Calculated properties

formula	symmetry	case	theory	remark	result	experimental value
KBiSeTe	R3m, No. 160	(11-20) facet, 6.6 Å thick	LDA	doubtful: it includes the strain energy of another functional's geometry	γ_surf 0.55 J/m²	-
MgCoTe3	Pmn21, No. 31	-	r2SCAN+rVV10	-	crystallographic density Dx 6.45 g/cm3; energy relative to competing phases 53 meV/atom; cohesive energy 3.34 eV/atom; DOS(EF) 0.19 per eV per atom	-
palmierite-type Ba3Nb2O8	-	-	r2SCAN	-	crystallographic density Dx 5.32 g/cm3; energy relative to competing phases 24 meV/atom; cohesive energy 6.37 eV/atom	-
ZnHgAs2P2	R3m	2 + 2 superlattice	r2SCAN	-	N(E) within ~0.4 eV of EF 0.255 states/eV per atom	-
Tl2CeP2S7	P21/c	-	r2SCAN+rVV10	-	atomic volume 25.1 Å^3/atom	volume 25.06 Å³/atom (175 K, diffraction)
LiTl2CoF6	Immm	-	r2SCAN+U	-	electric field gradient (EFG) Vzz at cobalt nuclei 22.4 ×10²¹ V/m²; cobalt electric field gradient (EFG) asymmetry parameter 0.11; size of the Co NMR quadrupolar coupling CQ 227 MHz; max. NQR freq. (Co) 48.6 MHz	-
Ga3InNAs3	Amm2, No. 38	-	PBEsol	-	vt (polycrystal) 1.975 km s⁻¹; Debye characteristic temperature from elastic data 240.7 K	-
Mo2Co3Si	P63/mmc	-	PET-OMat-S (machine-learned potential)	-	formation energy per atom -0.33 eV/atom	-
Co3Ni	P-6m2	+0.5% biaxial strain in the (0001) plane	PET-OMat-S (machine-learned potential)	-	E(ε) − E(0) 0.640 meV/atom; mean in-plane normal stress in the tension-positive convention 1.878 GPa	-
Fe2NiAs	I4/mmm	-	r2SCAN	-	lattice parameter a 3.529 angstrom; lattice parameter c 7.814 angstrom; crystallographic density Dx 8.370 g/cm3; ⟨dNN⟩ 2.496 angstrom; minimum nearest-neighbour distance 2.496 angstrom	-
CsRbBa2P2	P-4m2, No. 115	-	HSE06	-	computed Eg 1.43 eV	-
Mo2O	I41/amd	-	r2SCAN	-	formation energy per atom -0.53 eV/atom	-
hawleyite (CdS)	-	+2% strain applied along the [110] axis	HSE06	-	computed Eg 2.03 eV	unstrained CdS (sphalerite, F-43m): band gap 2.42 eV (298 K)
Nb5Al3	I4/mcm, No. 140	-	r2SCAN	-	average net Bader charge per Nb atom 0.21 e	-
ScZr3F15	R-3c	-	r2SCAN	-	formation energy per atom -4.09 eV/atom	-
Ba4Rh3ZrO12	R-3m, No. 166	-	r2SCAN	-	logarithmic derivative of the magnetic moment with respect to volume 4.19; bulk modulus −V(∂P/∂V) 129 GPa	-
Gd3GaO6	C2/m, No. 12	-	the learned potential PET-OMATPES, at its own relaxed structure and not DFT's	-	volume after relaxation with a machine learning potential 15.59 Å^3/atom; formation energy from a machine learning potential at its own optimized geometries -3.186 eV/atom; ΔE_MLIP vs. competing phases (all phases MLIP-relaxed) 168 meV/atom	Gd3GaO6 (Cmc21): volume 13.90 Å³/atom (293 K, diffraction)
NaTa3O8	Ibam	Mg on Na's site	r2SCAN with HSE06 band edges	-	ε(1+/0) − Ev 4.22 eV; Ec − ε(1+/0) 0.01 eV	-
MnHfN2	I41/amd, No. 141	-	r2SCAN	-	magnitude of the Mn spin magnetic moment with spin-orbit coupling 3.86 Bohr magnetons; total spin magnetic moment with spin-orbit coupling 4.44 μB per formula unit	-
Fm-3m Co(110) on Fm-3m MgO(100), fit 2	-	-	r2SCAN+rVV10	this method failed a lab check: work of separation	W_sep 0.885 J/m²	-
LiCuGa2Se2S2	C2, No. 5	-2.4% (010) biaxial strain	HSE06	-	lowest optical-branch frequency at the BZ center (negative for an imaginary mode) 74.65 cm-1	-
Ba3AlS4Cl	Pnma, No. 62	-	r2SCAN+rVV10	-	n(Ba 5p) per atom summed over filled states 6.0; DOS-weighted average of E − E_VBM over occupied Ba 5p states -11.93 eV; n(Al 3p) per atom summed over filled states 1.8; n(S 3p) per atom summed over filled states 5.2; DOS-weighted average of E − E_VBM over occupied S 3p states -1.37 eV; n(Cl 3p) per atom summed over filled states 5.8	-
LaCrTaO6	P-31c, No. 163	-	HSE06	-	largest magnitude of the magnetisation integrated over one Cr-centred atomic sphere 1.69 Bohr magnetons	-
Zr6CoGe2	P-62m, No. 189	-	r2SCAN	-	real permittivity ε′ at 633 nm -0.90; optical dielectric constant (imaginary part, 633 nm) 18	-
In4GeS3	Pmmn	(100) surface, 5.5 Å film	HSE06	-	computed Eg 1.13 eV	-
TiNiPd2	P4/mmm, No. 123	pressurized to 3 GPa	PBEsol	-	lowest optical-branch frequency at the BZ center (negative for an imaginary mode) 138.7 cm-1	-
Cs2TaOBrCl4	I4mm	-	r2SCAN+D3(BJ)-ATM	-	lowest optical-branch frequency at the BZ center (negative for an imaginary mode) 14.80 cm-1; mean high-frequency relative permittivity 2.836; long-wavelength refractive index n∞ averaged over polarisation directions 1.684; linear birefringence (e-ray index minus o-ray index) -0.038	-
HfScLiCuSn4	Pmm2	-	PBEsol	-	optical reflectance for 589 nm light 52.54 %; real refractive index (589 nm) 3.180; k at 589 nm 3.055; real refractive index (193 nm) 0.895; k at 193 nm 2.445	-
ZrTiS4Br3Cl	P1, No. 1	-	HSE06+D3(BJ)	-	orientationally averaged effective hole mass (harmonic average) 1.534 mₑ; Hill-averaged shear modulus GH 16.25 GPa; VRH-averaged elastic modulus E 40.64 GPa; highest zone-center phonon frequency of the computed cell 597.1 cm-1; enthalpy of mixing ΔH_mix from the P1 end members Zr2S4Br3Cl and Ti2S4Br3Cl 5.109 meV/atom; polycrystalline Poisson's ratio ν (Hill average) 0.250	-
HfCoAl4	Pmma, No. 51	-	r2SCAN	-	Js 0.064 T; spin polarisation at the Fermi level 6 %	-
BaV13O18	P1	-	r2SCAN+U	-	electron density-of-states effective mass 11 mₑ; effective density of states for electrons at T = 300 K 9.4e+20 cm^-3; energy of the next same-spin conduction band above the lowest conduction band 0.12 eV; effective mass of a hole (m*h) 30 mₑ; mdh* 12 mₑ; valence band effective density of states Nv at 300 K 1e+21 cm^-3	-
PbZrO3	R-3, No. 148	-	r2SCAN shifted to the HSE06 gap+SOC	-	n(0) 2.18; ε∞ 4.77; real refractive index (589 nm) 2.27; double refraction at long wavelengths 0.095; birefringence (λ = 589 nm) 0.102; Abbe number Vd 19	PbZrO3 (Pbam): refractive index 2.18 (at 589 nm, middle principal value), electronic permittivity 4.8